## EuAg4In8 (I4/mmm)
r²SCAN results
V_zz(Ag): -1.66 ×10²¹ V/m²
EFG asymmetry parameter η at the Ag site: 0.43

## GdCrIrO6 (P-31c)
HSE results
highest Gd on-site moment magnitude within atom-centered spheres: 6.87 μB
highest Cr on-site moment magnitude within atom-centered spheres: 2.33 μB
highest Ir on-site moment magnitude within atom-centered spheres: 1.14 μB
highest O on-site moment magnitude within atom-centered spheres: 0.18 μB

## MnIr2Te6 (C2/m), (010)-oriented surface, terminated by MnIr2Te6 over MnIr2Te6
r²SCAN results
sphere-integrated magnetic moment of the topmost manganese atoms: 3.93 μB

## ordered W0.875Mo0.125Se2 (P-6m2), V_Mo⁰, Mo-rich conditions
r²SCAN+rVV10 results
change in total magnetic moment: 0.0 μB

## stannite Ag2CdSnS4, vanadium atom occupying a tin lattice site
r²SCAN+rVV10 with HSE06 band edges results
ZPL energy for electron capture by the +1 charge state: 0.73 eV
relaxation energy E_rel (electron capture, initial charge +1): 0.22 eV
average phonon energy ⟨ħω⟩ for electron trapping at a defect of charge +1: 40 meV
lower bound on the electron–phonon coupling strength (Huang–Rhys S) for electron capture at defect charge +1: 5.5
classical barrier for nonradiative electron capture in the +1 charge state: 0.30 eV
peak emission energy E_em for electron capture at charge +1 (if radiative): 0.51 eV

## Nb2WO7F (Cmmm)
r²SCAN+U results
ΔH_f: -2.75 eV atom⁻¹

## Rb2TiTeO6 (Fm-3m)
HSE results
calculated smallest direct gap: 2.75 eV
calculated band gap in the presence of spin-orbit coupling: 2.71 eV

## Sc6Co2Si (Immm)
r²SCAN results
cell volume per atom: 19.0 A^3/atom

## Hf(HPO3)2 (P-3m1)
r²SCAN+rVV10 shifted to the HSE06 gap results
energy at which direct absorption first reaches 1 per micrometre: 7.32 eV
calculated absorption onset relative to the band gap: 0.62 eV
energy at which direct absorption first reaches 10 per micrometre: 7.59 eV
direct absorption coefficient at 589 nm: 0.00 per μm
photovoltaic efficiency limit of a 0.5 μm film from direct optical transitions: 0.0 %

## Pnnm CuSe2(001) on P-3m1 CaZn2P2(10-11)
r²SCAN+rVV10 results
remark: this method failed a lab check: work of separation
ideal work of separation (W_sep): 0.70 J m⁻²

## LaRh2 on top of Ge (110)
r²SCAN results
interfacial energy per unit area (γ_int): -0.32 J m⁻²

## Al5Ti3N8 (R-3m)
r²SCAN results
magnetic moment: 0.00 μB per atom

## SiGe3N4O2 (P1), +1.5% biaxial strain in the (001) plane
GW (G0W0@HSE06) results
calculated E_g (direct): 5.865 eV

## MgMn4Si8O22 (P1)
HSE results
highest Mn on-site moment magnitude within atom-centered spheres: 4.15 μB

## Ca2BeAs2 (Ibam), H_i
the study of a defect (r²SCAN+rVV10, against HSE06's band edges) results
defect formation enthalpy at mid-gap E_F under the growth conditions most favourable to the defect: 1.48 eV

## VNiGa (P63/mmc)
r²SCAN results
single-crystal elastic constant C11: 303 GPa
single-crystal elastic constant C12: 122 GPa
single-crystal elastic constant C13: 86.8 GPa
single-crystal elastic constant C33: 234 GPa
single-crystal elastic constant C44: 57.2 GPa

## K(110) on W2B(101) (CuAl2 structure)
r²SCAN+rVV10 results
separation work: 1.27 J m⁻²
work of adhesion (capped at twice the metal surface energy): 0.26 J m⁻²
θ_c: 0 deg
interfacial distance: 2.53 Å

## Nd3Te4 (I-43d)
HSEsol results
cell volume per atom: 29.6 A^3/atom
measured: volume 29.95 Å³/atom (diffraction)

## C26H32N6NiO8 (P-1)
r²SCAN+rVV10 results
average Bader volume of N: 10.6 Å^3
average Bader volume of H: 5.0 Å^3
average Bader volume of Ni: 9.1 Å^3
average Bader volume of C: 10.3 Å^3
average Bader volume of O: 15.3 Å^3

## RuAl on top of AlGaN2 (0001)
r²SCAN results
interfacial energy per unit area (γ_int): 2.85 J m⁻²

## Mg5In3 (Fmmm)
r²SCAN results
single-crystal elastic constant C44: 18.4 GPa
single-crystal elastic constant C55: 26.3 GPa
single-crystal elastic constant C66: 16.0 GPa

## Sc4AsSb2Bi (P2/m)
GGA-PBEsol results
minimum optical phonon frequency ω_min at the Γ point (imaginary modes negative): 68.37 cm-1

## MgZn2-type ErRe2
r²SCAN results
imaginary part of the interband dielectric function at 0.5 eV: 68
imaginary part of the interband dielectric function at 0.75 eV: 67
imaginary part of the interband dielectric function at 1 eV: 48
imaginary part of the interband dielectric function at 1.25 eV: 47
imaginary part of the interband dielectric function at 1.5 eV: 41
imaginary part of the interband dielectric function at 2 eV: 28

## monoclinic Ga2O3, Li_Ga–Be_Ga center
PBE0 results
remark: the host may rearrange around Be_Ga–Li_Ga(+1)
(1+/0) CTL above the VBM: 1.53 eV